crystal, symmetry, experimental value, functional, average volume per atom [A^3/atom]
Gd2Si2O7 (gadolinium disilicate), "Pnma, orthorhombic", Gd2Si2O7 (P-1): volume = 12.29 Å³/atom (diffraction), DFT (r2SCAN), 13.2